Computed values

crystal, symmetry, system, method, remark, result, experimental value
Tb₃ONSe₂, "C2/m, No. 12", -, r²SCANh, 4f moments left out, net magnetic moment μ 0.00 Bohr magnetons per atom, -
hcp Cd, -, uniaxially strained by +0.8% along [0001], DFT-PBEsol, -, lowest optical-branch frequency at the BZ center (negative for an imaginary mode) 36.03 cm^-1; ρ_ph(300 K) in the ab plane 10.04 μΩ cm; ρ_ph(300 K) along c 15.51 μΩ cm; total EPC strength λ 0.695; 300 K electron mean free path 11.09 nm, "unstrained Cd (P63/mmc): resistivity 6.9 μΩ cm (in the basal plane, heading says room temperature, text says near 0 C), resistivity 7.73 μΩ cm (along c, 273 K), electron–phonon coupling constant 0.38 (by McMillan's formula, inverted McMillan formula from Tc and the Debye temperature)"
NdTaO₄, "P2₁/c, No. 14", -, DFT-HSE06, 4f levels left out, calculated bandgap 5.21 eV, -
CrSeCl, "P2₁3, No. 198", -, DFT-PBE, -, enthalpy of formation -0.51 eV per atom, -
CaAlSiH, "P3m1, No. 156", at the lattice parameters of SrAlSiH, HSE06@PBE, -, calculated lowest direct bandgap 1.611 eV, -
CsCu₂Cl₃, "Cmcm, No. 63", ε_biax = +1.5% in the (001) plane, DFT-r2SCAN, -, ΔE vs. the undeformed cell 0.445 meV/atom; half-trace of the in-plane stress tensor (compression negative) 0.224 GPa, -
cubic Na3PSe4, I-43m, -, DFT-HSE06, -, calculated bandgap 2.09 eV, -
Mg₂HgGa, "Fm-3m, No. 225", -, DFT-PBEsol, -, enthalpy of formation -0.21 eV per atom, -
Janus SnSSe, P3m1, "sheet, 1 layer", DFT (LDA), -, cleavage energy 0.28 J m⁻², -
ScP₂, "P6/mmm, No. 191", -, DFT-PBEsol, -, "DOS within ~0.2 eV of E_F 0.479 states/eV per atom; Fermi-surface average of v_F 8.129 10⁵ m/s; Drude plasma energy ħω_p averaged over directions 7.621 eV; in-plane Drude plasma frequency 8.520 eV; bare c-axis plasma frequency ω_p,c 5.391 eV; orientation-averaged ρλ product 7.659 10⁻¹⁶ Ω m²", -
SrS, Fm-3m, on the lattice of CaS, DFT-PBEsol, -, direction-averaged hole mass m_h (harmonic mean) 0.447 mₑ, -
CsCl-type TiRu, -, -, PBE+SOC, -, enthalpy of formation -0.74 eV per atom, formation enthalpy -154 kJ/mol (calorimetry)
Li₂RhAl, "F-43m, No. 216", -, DFT-r2SCAN, -, compression modulus 87 GPa, -
Zr₆CoSn₂, "P-62m, No. 189", -, DFT-r2SCAN, -, enthalpy of formation -0.45 eV per atom, -
SrPd, "Cmcm, No. 63", -, DFT-r2SCAN, -, mean atomic volume 27.1 Å³/atom, -
TaMo3, P4/mmm, -, DFT-PBE, doubtful, DOS within ~0.2 eV of E_F 0.520 states/eV per atom, -
orthorhombic GeS, "Pnma, No. 62", -, vdW-DF-C09, -, electron band mass 0.23 mₑ, -
2H-MoSe₂, -, -, the Wannier-Mott model (on r²SCAN's masses and permittivity), -, exciton radius in the hydrogenic Wannier-Mott model 14.0 Å; Wannier–Mott exciton Rydberg energy Ry* 0.043 eV, -
ZrAs2S6, P42/m, -, DFT-r2SCAN, -, ε(0) 11.4, -
HfTaN₂, "P-3m1, No. 164", -, DFT-PBE, -, unit-cell parameter a 3.013 Å; lattice constant c 5.861 Å; density 13.96 g/cm3; mean distance to the closest neighbouring atom 2.258 Å, -
BaAl₄S₇, "Cmm2, No. 35", -, DFT-r2SCAN, -, electronic part of the relative permittivity at the r²SCAN level 4.66, -
Li₃UO₄, "I4/mmm, No. 139", -, derived from r²SCAN+U and from harmonic phonons (PBEsol), -, PBEsol harmonic phonon heat capacity per unit volume at 298 K 3.22 MJ/(m³·K), -
cubic ZnIn2S4, Fd-3m, -, DFT-r2SCAN, -, enthalpy of formation -0.83 eV per atom, -
TaW₂Mo(010) surface, "Cmm2, No. 35", thickness t = 4.5 Å, DFT-PBEsol, -, DOS within ~0.2 eV of E_F 1.024 states/eV per atom, -